pyrope (Mg3Al2Si3O12) / r2SCAN / root-mean-square displacement of Mg along one axis at 0 K: 0.059 angstrom / root-mean-square displacement of Al along one axis at 0 K: 0.042 angstrom / root-mean-square displacement of Si along one axis at 0 K: 0.038 angstrom / root-mean-square displacement of O along one axis at 0 K: 0.052 angstrom
Np (P4/nmm), +3.6% biaxial strain in the (001) plane / HSE06 (remark: without LO-TO splitting) / highest Γ-point phonon frequency: 120 cm-1
WMo2SSe5 (Cm) / optB86b-vdW / volume per atom: 20.1 Å^3/atom
MoCrAs4 (molybdenum chromium arsenide) (Cm) / r2SCAN / shear modulus of elasticity: 83.9 GPa / Young's modulus: 201 GPa / transverse contraction ratio: 0.19 / ρ_calc: 7.39 g/cm^3 / bulk modulus of elasticity: 109 GPa / universal elastic anisotropy index: 0.17
CsLaMnCl6 (P312) / r2SCAN+U+rVV10 shifted to the HSE06 gap / RI at 589 nm (polarization ⊥ c): 1.67 / nc(589 nm): 1.64
BaSrCu2Sb2 (barium strontium copper antimonide) (P-3m1) / r2SCAN+rVV10 / bulk modulus K: 54 GPa
Sc2O2Se (P-3m1) / r2SCAN / B/G ratio: 1.79 / longitudinal wave velocity: 7.17 km s⁻¹ / transverse sound velocity: 4.06 km s⁻¹ / mean sound velocity vm: 4.51 km s⁻¹ / Debye temperature θD: 553 K / lower limit of lattice thermal conductivity: 1.4 W/m-K
K2AcUS4 (potassium actinium uranium sulfide) (P2/m) / r2SCAN+rVV10 / shortest U–S bond length: 2.86 angstrom / shortest Ac–S bond length: 2.97 angstrom / shortest K–S bond length: 3.18 angstrom
Ca-Zn-Ga compound CaZnGa (P6_3/mmc) / r2SCAN / CIE L*: 84 / a* (CIELAB colour): -1 / colour coordinate b*: 16 / chroma C*: 16
Pd-Ni-Zn compound Pd3NiZn2 (P4/mmm) / LDA (VWN) / net magnetization: 0.08 μB/atom
Ta-Cr-Co-Ni compound Ta2Cr2CoNi (Amm2) / r2SCAN / product of resistivity and electron mean free path along the least favourable axis: 19.3 ×10⁻¹⁶ Ω m² / transport spin polarization: -8 %
Cu2MnAlSe4 (copper manganese aluminum selenide) (I-4) / r2SCAN / phonon free energy Fph(50 K): 30 meV per atom / phonon free energy Fph(100 K): 25 meV per atom / phonon free energy Fph(200 K): 4 meV per atom / phonon free energy Fph(298 K): -27 meV per atom / phonon free energy Fph(600 K): -167 meV per atom / phonon free energy Fph(1000 K): -412 meV per atom
Ti-Ta-Ni compound TiTaNi (Fmmm) / HSE06 / calculated electronic band gap: 0.00 eV
ZnWO4 (C2/c) / r2SCAN+rVV10 / max. phonon frequency: 933 cm-1 / highest long-wavelength LO phonon frequency ωLO: 933 cm-1 / phonon band centre: 385 cm-1 / Debye temperature θD from the average phonon frequency: 738 K / max. phononic bandgap width: 76 cm-1 / ZPVE: 71.5 meV per atom
KV(SO4)2 (R-3), at 300 K / r2SCAN+U / v_median of heat carriers along the axis of largest κ: 2.2 km s⁻¹ / median lifetime of phonons carrying heat along the best-conducting direction: 2.2 ps
EuCu4P3 (europium copper phosphide) (P4/mmm) / r2SCAN / volume per atom: 14.9 Å^3/atom; vs measured: volume = 15.31 Å³/atom (293 K, diffraction)